First-principles data

Q: What does DFT-HSE06 give for germanium arsenide (space group C2/m)?
A: The calculated electronic band gap is 1.73 eV.
Experimentally, GeAs (monoclinic layered, C2/m) has a band gap of 0.8 eV (single crystal, 77 K, scanning tunnelling spectroscopy).

Task: estimate the r2SCAN+rVV10 with HSE06 band edges result for the Pm_{Ca} defect in Ca₅Sn₂As₆ (space group Pbam) (4g site at (0.13, 0.57, 0), under growth conditions most favorable to the defect) (remark: further charges may be stable).
Answer: formation energy (charge +1, Fermi level at VBM) 0.28 eV and formation energy (charge 0, Fermi level at VBM) 1.07 eV

Q: What does DFT-r2SCAN give for Ba2LaSbO6 (space group Pn-3)?
A: The mean atomic volume is 16.2 A^3/atom.

Task: estimate the PBEsol+DMFT result for bcc chromium metal.
Answer: maximum long-time d-shell magnetic moment in the paramagnetic phase 0.127 μ_B, instantaneous d-shell moment (maximum over sites) 1.928 μ_B and quasiparticle mass enhancement 1.235

Task: estimate the DFT-PBEsol result for MnFe₅CoGe (space group P2/m) ((100) plane strained biaxially by +1%).
Answer: mean atomic volume 11.3 A^3/atom

Task: estimate the r2SCAN+rVV10 with HSE06 band edges result for an Au₂O₃ (100) [Fdd2]/WSe₂ (0001) [P6₃/mmc] stack.
Answer: VBO (film − the substrate) -1.47 eV and CBO (film − the substrate) -0.38 eV

Task: estimate the DFT-r2SCAN result for Ba₂Cu₂CoO₂Se₂ (space group I4/mmm) (remark: doubtful: the run may have ended in a false, metastable or unconverged electronic or spin state).
Answer: magnetization M 0.30 μB per atom

Task: estimate the DFT-r2SCAN result for LiRu₂O₄ (space group Pnma).
Answer: mean atomic volume 10.1 A^3/atom